Calculated properties

Crystal & Symmetry & System & Functional & Remark & Result & expt. \\
\hline
BiCa2Sb & R3m & - & r²SCAN+rVV10 & - & Ca 3d partial density of states at the Fermi level per eV per Ca atom 0.049; Bi 6s partial density of states at the Fermi level per eV per Bi atom 0.004; Bi 6p partial density of states at the Fermi level per eV per Bi atom 0.16; Sb 5s partial density of states at the Fermi level per eV per Sb atom 0.010; Sb 5p partial density of states at the Fermi level per eV per Sb atom 0.081 & - \\
Y6NiSb2 & P-62m & - & r²SCAN+rVV10 & - & average Y Bader charge 1.22 e; average Ni Bader charge -2.92 e; average Sb Bader charge -2.20 e & - \\
AgMg3 & P63/mmc & - & DFT-r2SCAN & - & average Mg Bader charge 1.29 e; average Ag Bader charge -3.86 e & - \\
Rh2La2GeSi & P4mm & - & DFT-r2SCAN & - & La 5d partial density of states at the Fermi level per eV per La atom 0.52; La 4f partial density of states at the Fermi level per eV per La atom 0.049; Rh 4d partial density of states at the Fermi level per eV per Rh atom 0.43; Ge 4s partial density of states at the Fermi level per eV per Ge atom 0.016; Ge 4p partial density of states at the Fermi level per eV per Ge atom 0.33; Si 3p partial density of states at the Fermi level per eV per Si atom 0.16 & - \\
InHo3N & Pm-3m & - & DFT-r2SCAN & - & bare plasma frequency ω_pl 3.31 eV; rms electron group velocity at E_F 5.02 ×10⁵ m/s; λ × ρ_0 22.5 ×10⁻¹⁶ Ω m² & - \\
La5Sn2Te2 & Cmce & - & r²SCAN+rVV10 & - & first-neighbor distance r(Sn–Sn) 3.08 Å; La–Sn nearest-neighbor distance 3.27 Å; La–Te nearest-neighbor distance 3.29 Å & - \\
SnIn15Mg4 & P4/mmm & - & DFT-r2SCAN & - & bare plasma frequency ω_pl 6.97 eV; rms electron group velocity at E_F 11.1 ×10⁵ m/s; λ × ρ_0 11.9 ×10⁻¹⁶ Ω m²; plasma frequency along the direction where it is lowest 6.40 eV; Drude plasma energy (maximum over directions) 7.24 eV; product of bulk resistivity and mean free path (ρ_0λ) along the optimal axis 11.0 ×10⁻¹⁶ Ω m² & - \\
NbMgSc & P4/nmm & - & DFT-r2SCAN & metallic, and in good metals electrons carry most of the heat & B/G 1.88; longitudinal speed of sound 5.20 km/s; v_t 2.90 km/s; average sound speed v_avg 3.23 km/s; Debye temperature (Θ_D) 345 K; κ_min 0.79 W/(m·K) & - \\
Tl3AtCl2 & C2/c & - & r²SCAN+rVV10 & - & average Tl Bader charge 0.66 e; average At Bader charge -0.49 e; average Cl Bader charge -0.74 e & - \\
SrGeBr6 & Fm-3m & - & DFT-PBEsol & without LO-TO splitting & ω_max(Γ) 208 cm-1 & - \\
AlGaZn2 & C2/m & -2.4% biaxial strain in the (001) plane & DFT-HSE06 & - & calculated band-gap energy 0.00 eV & - \\
Pd8RhV2 & C2/m & - & DFT-r2SCAN & - & N(E_F) 0.77 per eV per atom & - \\
Bi2Ni4Zr2HfSb2 & I-42m & at 600 K & DFT-r2SCAN & - & ω at 50% κ_ph accumulation (100 nm grains) 58 cm-1; ω at 90% κ_ph accumulation (100 nm grains) 139 cm-1 & - \\
Sn2Pt9Zr & P4/mmm & - & DFT-r2SCAN & metallic, and in good metals electrons carry most of the heat & B/G 3.05; longitudinal speed of sound 4.27 km/s; v_t 2.04 km/s; average sound speed v_avg 2.29 km/s; Debye temperature (Θ_D) 269 K; κ_min 0.72 W/(m·K) & - \\
PtTiS2Se2 & P3m1 & -2% uniaxial strain along [1-100] & r²SCAN+D3(BJ) & without LO-TO splitting & ω_max(Γ) 354 cm-1 & - \\
Au2Ag9La3 & Immm & - & DFT-r2SCAN & - & ρ × λ (worst axis) 28.3 ×10⁻¹⁶ Ω m² & - \\
Y6As3TeSe2 & C2/m & - & r²SCAN+rVV10 & - & V/N 25.0 A^3/atom & - \\
Rb2SnVI6 & Fm-3m & - & r²SCAN+U+rVV10 & - & V–I nearest-neighbor distance 2.85 Å; Sn–I nearest-neighbor distance 3.08 Å; Rb–I nearest-neighbor distance 4.19 Å & - \\
anhydrous copper nitroprusside (CuFeC5N6O) & - & +1.2% biaxial strain in the (001) plane & DFT-PBEsol & - & frequency of the lowest Γ-point optical mode (negative values denote imaginary frequencies) 15.74 cm-1 & - \\
PtTe & P63/mmc & on the lattice of MgTe & HSEsol & - & calculated band-gap energy 0.00 eV & unstrained PtTe (R-3m): band gap = 0 eV (a metal, no gap) \\
Pd2Ti2SiGe & P21/m & at 8 GPa & DFT-r2SCAN & - & lattice parameter along the a axis 6.265 Å; cell length b 3.746 Å; c 7.390 Å; ρ 7.837 g/cm^3; average nearest-neighbor distance 2.457 Å; average Pd-site bond length (12 nearest neighbors) 2.734 Å & - \\
BiDyK2S4 & P2/m & - & r²SCAN+rVV10 & - & effective electron mass in the b direction 0.23 m₀; m_e* at 6° from a 0.55 m₀; electron effective mass at 6° from c* 3.0 m₀ & - \\
BiTeSe & C2/m & (10-1) surface plane, Te-terminated, with Bi beneath & r²SCAN+rVV10 & - & filled surface-state position with respect to the VB maximum 0.10 eV; azimuthally averaged tensile surface stress -0.1 N/m & - \\
Al5Zn3 & P-1 & - & DFT-r2SCAN & - & hyperbolic bandwidth 0.00 eV; average interband ε₂ between 800 and 2500 nm 120 & - \\
Rh(111)/La2SiO5(100) & - & - & r²SCAN+rVV10 with HSE06 band edges & - & n-type barrier height 3.11 eV & - \\
SnSCNF & Pnma & - & r²SCAN+rVV10 & - & magnitude of C_Q(N) 0.849 MHz; frequency of the uppermost N NQR line 0.677 MHz; EFG V_zz (S) 19.8 ×10²¹ V/m²; η_Q(S) 0.02; magnitude of C_Q(S) 33.2 MHz; frequency of the uppermost S NQR line 16.6 MHz & - \\
Cr(110)/polar orthorhombic hafnia-type HfO2(100) & - & - & r²SCAN+rVV10 with HSE06 band edges & - & n-type barrier height 1.84 eV & - \\
C13H12O2 & P-1 & - & r²SCAN+rVV10 & - & second-order elastic constant C45 0.7 GPa; second-order elastic constant C46 -1.7 GPa; second-order elastic constant C56 -0.4 GPa & - \\
Sc5Si2As & I4/mcm & - & DFT-r2SCAN & - & second-order elastic constant C11 183 GPa; second-order elastic constant C12 30.3 GPa; second-order elastic constant C13 68.5 GPa; second-order elastic constant C33 107 GPa; second-order elastic constant C44 64.2 GPa; second-order elastic constant C66 52.4 GPa & - \\
Cr3RbS5 & C2/m & - & DFT-r2SCAN & - & average on-site force constant of Rb 35 N/m; average on-site force constant of Cr 183 N/m; average on-site force constant of S 140 N/m & - \\
In2Zn3N4 & C2221 & - & DFT-r2SCAN & - & calculated band-gap energy 0.00 eV & - \\
Ba3Al2HfO8 & P-3m1 & - & r²SCAN + spin-orbit coupling & - & SOC-induced valence-band spin splitting 0.00 meV; α (VB spin splitting) 0.00 eV Å; conduction-band split-off energy 0.16 eV; conduction-band spin splitting Δ_c 0.00 meV; SOC-induced spin-splitting parameter α (conduction band) 0.00 eV Å & - \\